Simulation summary

compound, symmetry, case, expt., method, remark, result
SrHBr, "P4/nmm, #129", -, volume 21.99 Å³/atom (diffraction), DFT-PBEsol, -, V/N 20.9 Å3/atom
face-centered cubic Sr, -, -, volume 56.32 Å³/atom (diffraction), DFT-r2SCAN, -, V/N 56.8 Å3/atom
Sc2TaWC4, "R-3m, #166", -, -, DFT-r2SCAN, -, V/N 11.4 Å3/atom
Y2HfWO8, "C2, #5", -, -, DFT-HSE06, -, theoretical bandgap energy 4.26 eV
CoNiAs2, P-3m1, -, -, DFT-r2SCAN, -, density ρ 8.07 g/cm3; atomisation energy per atom 4.00 eV per atom; density of states at the Fermi level 0.62 per eV per atom
VFeRuSi, "F-43m, #216", -, -, r²SCAN+rVV10, -, V/N 12.1 Å3/atom
SbOI, P21, -, -, DFT-HSE06, -, "theoretical smallest direct band-gap energy Eg,dir 2.29 eV"
H-phase Ti2CS, -, -, volume 12.49 Å³/atom (diffraction), PW91, -, V/N 12.5 Å3/atom
"SnS with 10^18.75 thallium dopant atoms per cubic centimetre, synthesized at 400 °C with the anion share set to 1", -, -, -, VASP (PBEsol with hybrid band edges), "in holes, at the solubility limit", log10 of the doping limit per cubic centimeter 20.21
LuMn2Si2, I4/mmm, -, -, DFT-r2SCAN, -, highest magnetic moment on any atom 2.34 μB; saturation magnetization 0.00 T; magnitude of the spin polarisation P at the Fermi energy 0.0 %; energy of the lowest non-ferromagnetic order relative to the ferromagnetic state -32 meV per magnetic atom
YLuV2O8, I-4m2, -, -, DFT (LDA), -, G_VRH 56.65 GPa; Young's modulus E in the Hill approximation 151.6 GPa; maximum zone-centre vibrational frequency of the computational cell 908.8 1/cm; excess enthalpy over a mechanical mixture of I41/amd LuVO4 and I41/amd YVO4 1.337 meV per atom; Poisson's ratio νH in the Hill approximation 0.338; longitudinal sound speed in the polycrystalline material 6.484 km/s
ordered Ge2Sn0.5Si0.5N4, "Pm, #6", -, -, DFT-PBEsol, -, electron band mass 0.26 m₀
ordered TaSi0.5Ge0.5, "Pmm2, #25", "tin replacing silicon, substitution level 1/8", -, DFT-r2SCAN, -, "a 3.301 Å; lattice parameter b 4.001 Å; c lattice constant 5.009 Å; doped-site bond distance d_avg, averaged over the 12 nearest neighbours 2.962 Å; volume change per atom 1.383 %"
Ti3AlO6, "R3, #146", "neutral titanium vacancy defect (site 1 of 3), supercell of 40 atoms", -, DFT-PBEsol, -, mean outward NN displacement Δr around the defect 0.137 Å; maximum change in position of a host atom 0.186 Å
Nb2PdAl3, "P63/mmc, #194", -, -, "r²SCAN+rVV10, for the best-conducting or the mean polarisation", -, Epl of the lowest plasmon mode (best-conducting or average polarization) 19.58 eV
NbMo3, "P2/m, #10", -, -, SevenNet-l3i5 (machine-learned potential), -, bulk elastic modulus 248 GPa
Li6B7C5, P-62m, -, -, DFT-PBE, -, density ρ 2.07 g/cm3; E_hull (compound itself excluded from the hull) 68 meV per atom; atomisation energy per atom 5.44 eV per atom; density of states at the Fermi level 0.12 per eV per atom
SrMgRhH6, "F-43m, #216", -, -, PBEsol with the coupling to phonons, -, γ 16.51 mJ/(mol K²)
NaAuTe2, "C2/m, #12", -, -, r²SCAN+rVV10, -, net magnetic moment μ 0.00 μB per atom
BaZrSe3, Pm-3m, -, -, r²SCAN+rVV10, -, "theoretical smallest direct band-gap energy Eg,dir 0.84 eV"
BPH3F5, "R3m, #160", -, -, r²SCAN+D4, -, "theoretical smallest direct band-gap energy Eg,dir 7.28 eV"
cubic GaP, -, +1.6% equibiaxial strain in (001), unstrained GaP (F-43m): volume 20.24 Å³/atom (diffraction), DFT-PBEsol, -, V/N 20.4 Å3/atom
V2O3F, Amm2, -, "V2O3F (rutile, P42/mnm): density 4.57 g/cm³ (X-ray density, X-ray cell)", r²SCAN+U, -, density ρ 4.47 g/cm3
Rb2KWO3F3, "Fmm2, #42", -, -, DFT-r2SCAN, -, net magnetic moment μ 0.00 μB per atom